Computed values

pyrochlore La₂Hf₂O₇ (Fd3̄m, #227) | G0W0 with the Bethe-Salpeter equation (from r2SCAN) | calculated optical gap by G0W0 and the Bethe-Salpeter equation: 6.04 eV | energy of the lowest direct exciton by G0W0 and the Bethe-Salpeter equation: 6.04 eV | calculated binding energy of the exciton that the optical gap counts: 0.41 eV; vs experiment: La2Hf2O7 (Fd-3m): band gap 5.6 eV (film, photoconductivity)
MgIn₂SnAs₄ (I4̄2m, #121), holes | r2SCAN + spin-orbit coupling (remark: The undoped crystal's own electrons and holes change the coefficient by 10 μV/K or more up to 10¹⁸ per cm³ at 600 K and up to 10¹⁹ at 900 K, and the second set's often at heavier doping and lower temperature too. Those values hang on the gap, and on giving electrons and holes the same relaxation time. r2SCAN usually makes a gap too narrow. HSE06 gives these bands a gap of 0.85 eV) | Seebeck coefficient at 300 K (doping 1e+18 per cm³): 472 μV/K | Seebeck coefficient at 300 K (doping 1e+19 per cm³): 279 μV/K | Seebeck coefficient at 300 K (doping 1e+20 per cm³): 119 μV/K | Seebeck coefficient at 300 K (doping 1e+21 per cm³): 46 μV/K
SiP (P3̄m1, #164), +0.5% biaxial strain parallel to (0001) | HSE06+D3(BJ) | calculated band gap: 1.0 eV; vs experiment: unstrained SiP (Cmc21): band gap 1.71 eV
RhAlCl₆ (C2, #5) | DFT-LDA | hole mass (harmonic mean over directions): 1.811 m_e | shear modulus (Hill average): 16.37 GPa | Young's modulus (Hill average): 41.63 GPa | Poisson's ratio (Hill average): 0.272
RbTlHgCl₄ (P2₁/m, #11) | r2SCAN+rVV10 | hole mass (along b): 2.5 m_e | hole mass (at 6° from [101]): 5.9 m_e | hole mass (at 17° from [10−1]): 23 m_e
CuZn(SO₄)₂ (P2₁/c, #14) | HSE06 hybrid DFT | calculated band gap: 3.9 eV
YbAgSe₂ (P2₁2₁2₁, #19) | r2SCAN+rVV10 | states at the Fermi level per eV per atom of its element (Ag 4d): 0.16 | states at the Fermi level per eV per atom of its element (Yb 5d): 0.053 | states at the Fermi level per eV per atom of its element (Yb 4f): 1.49 | states at the Fermi level per eV per atom of its element (Se 4p): 0.37
MnAs₂O₆ (P3̄1m, #162) | r2SCAN + spin-orbit coupling | magnetic anisotropy constant: 0.0077 MJ/m³ | magnetic anisotropy energy: 0.0045 meV per magnetic atom
UNi₅ (F4̄3m, #216) | r2SCAN meta-GGA | colour CIELAB (L*): 83 | colour CIELAB (a*): -1 | colour CIELAB (b*): 4 | colour CIELAB (C*): 4
fergusonite LuTaO₄ (C2/c, #15), Zr substituting for Lu | HSE06 hybrid DFT | transition level above valence band (+1/0): 5.04 eV | transition level below conduction band (+1/0): 0.68 eV | transition level above valence band (0/-1): 5.38 eV
Sc₃O₃N (P2₁/m, #11) | r2SCAN meta-GGA | bulk modulus: 188 GPa
Mn₂GaCr₃Se₈ (R3̄m, #166) | r2SCAN meta-GGA | band centre from the valence band top (filled shells, Cr 3d): -2.30 eV | electrons per atom (filled shells, Se 4p): 4.7 | band centre from the valence band top (filled shells, Se 4p): -2.96 eV
rhombohedral BaTiO3 (R3m), Ru on Ti's site | r2SCAN with HSE06 band edges (remark: further charges may be stable) | transition level below conduction band (+4/+3): 3.50 eV | transition level below conduction band (+3/+2): 3.27 eV | transition level above valence band (+2/+1): 0.89 eV | transition level below conduction band (+2/+1): 3.07 eV
vacancy-ordered layered perovskite Cs₃Bi₂Br₉ | r2SCAN+rVV10 | gap slope with pressure: -129 meV/GPa | calculated gap slope with log volume: 2.02 eV | calculated least direct gap slope with log volume: 1.55 eV | hydrostatic bulk modulus: 15.7 GPa; vs experiment: bulk modulus 12 GPa (powder, synchrotron XRD in diamond anvil cell)
rock-salt YS | rev-vdW-DF2 | bulk modulus: 100 GPa; vs experiment: bulk modulus 93 GPa
amorphous Ge26Si6S37.4Se30.6 | HSE06 hybrid DFT (remark: a learned potential made the glass) | calculated gap without tail states: 2.721 eV
Mg5TeSe4 (I-4m2) | r2SCAN meta-GGA | shear modulus: 17 GPa | Young's modulus: 45 GPa
SiSe₂ (P6₃22, #182) | N12 (remark: doubtful) | mean electronic relative permittivity: 7.973 | long-wavelength refractive index (mean over directions): 2.824
Tl3AsSe3 (R3m) | r2SCAN+D3 | lattice constant a: 9.927 Å | lattice constant c: 7.133 Å; vs experiment: a = 9.87, c = 7.094 Å (single crystal, single-crystal X-ray diffraction)
CaNi2B (P6222) | r2SCAN meta-GGA | quadrupole coupling size (Ni): 12.1 MHz | highest NQR line (Ni): 6.07 MHz | field gradient Vzz (B): -1.23 ×10²¹ V/m² | field gradient's asymmetry (B): 0.40 | quadrupole coupling size (B): 1.20 MHz | highest NQR line (B): 0.617 MHz
NaTaBr₆ (R3̄, #148) | r2SCAN+rVV10 | quadrupole coupling size (Ta): 9.35 MHz | highest NQR line (Ta): 2.00 MHz | field gradient Vzz (Br): 20.9 ×10²¹ V/m² | field gradient's asymmetry (Br): 0.09 | quadrupole coupling size (Br): 156 MHz | highest NQR line (Br): 78.1 MHz
orthorhombic RuB₂ | r2SCAN meta-GGA | resistivity times mean free path along worst axis: 26.4 ×10⁻¹⁶ Ω m²
K₂ThP₂ (P3̄m1, #164) | r2SCAN+rVV10 | energy above hull: 61 meV/atom | cohesive energy: 3.96 eV/atom | density: 4.20 g/cm³ | formation energy with spin-orbit coupling: -0.898 eV/atom
Ag₄S₂F (Cmcm, #63) | r2SCAN meta-GGA | reflectance (450 nm): 23 % | reflectance (550 nm): 17 % | reflectance (633 nm): 14 % | reflectance (650 nm): 18 %